DFT results

1. monoclinic Rb2Y2ZrS6 (C2/m): r²SCAN+rVV10 electron density-of-states effective mass 1.1 mₑ, effective density of states in the conduction band at 300 K 3e+19 cm^-3, energy offset of the second conduction band from the first 0.31 eV, hole effective mass mh* 0.87 mₑ, hole density-of-states effective mass 2.0 mₑ, effective valence band density of states (300 K) 6.9e+19 cm^-3
2. 2H-WS2 (P63/mmc), -1% biaxial strain in the (0001) plane: r²SCAN+D3(BJ) average volume per atom 18 Å3/atom [expt.: unstrained WS2 (P63/mmc): volume = 17.68 Å³/atom (diffraction)]
3. A-phase VO2 (P4/ncc): r²SCAN+U G-modulus 54.7 GPa, E-modulus 148 GPa, Poisson ratio 0.35, D_calc 4.03 g/cc, incompressibility K 156 GPa, universal anisotropic index 0.17 [expt.: VO2 (P21/c): density = 4.65 g/cm³; VO2 (monoclinic M1, P21/c): bulk modulus = 213 GPa (300 K, high-pressure powder XRD)]
4. monoclinic TaVO5 (P2_1/c): r²SCAN dimensionless Fröhlich coupling strength for electrons 2.43, polaron binding energy E_pol (electron) 195 meV, electron polaron effective mass 1.3 mₑ, hole Fröhlich parameter αh 5.51, averaged LO-phonon energy ELO 78 meV
5. monoclinic Rb3Sr(PO4)2 (C2/m): r²SCAN shifted to the HSE06 gap static refractive index n(0) 2.05, optical dielectric constant 4.21, zero-frequency electronic birefringence Δn(0) 1.084, birefringence at 589 nm 1.627, threshold energy for direct absorption of 1 per micrometer 1.17 eV
6. orthorhombic KAg2Cd2F7 (Imm2): r²SCAN shifted to the HSE06 gap threshold energy for direct absorption of 1 per micrometer 3.80 eV, calculated onset energy in excess of the band gap Eg 1.18 eV, threshold energy for direct absorption of 10 per micrometer 5.92 eV, linear absorption coefficient (direct transitions, 589 nm) 0.00 per μm, maximum theoretical PV efficiency for a 0.5-micrometer-thick absorber (direct absorption only) 0.3 %
7. hexagonal BaY2Si6 (P6/mmm): r²SCAN ρλ along the worst axis 20.5 ×10⁻¹⁶ Ω m²
8. tetragonal SrCu4P3 (P4/mmm): r²SCAN L* value 65, CIELAB red-green coordinate a* 1, CIE 1976 b* coordinate -11, C* 11
9. monoclinic Y4Ga2O9 (P2_1/c): r²SCAN 2p orbital population per O atom (occupied states) 5.0, DOS-weighted average of E − E_VBM over occupied O 2p states -1.65 eV
10. ZnIn2Se2S2 (C2): r²SCAN and r²SCAN+rVV10 (remark: signs depend on the cell's orientation) electro-optical coefficient r12 4.20 pm/V, electro-optical coefficient r32 -3.55 pm/V, electro-optical coefficient r61 3.33 pm/V, electro-optical coefficient r43 -3.32 pm/V, electro-optical coefficient r41 -0.14 pm/V, electro-optical coefficient r22 0.09 pm/V
11. tetragonal ScNi2Ge2Si (I4/mmm): r²SCAN mean ε2 over 800–2500 nm (interband only, no Drude term) 30
12. cubic Cs2KCrF6 (Fm-3m): r²SCAN+U (remark: without LO-TO splitting) maximum zone-center phonon frequency (no LO-TO splitting) 528 cm-1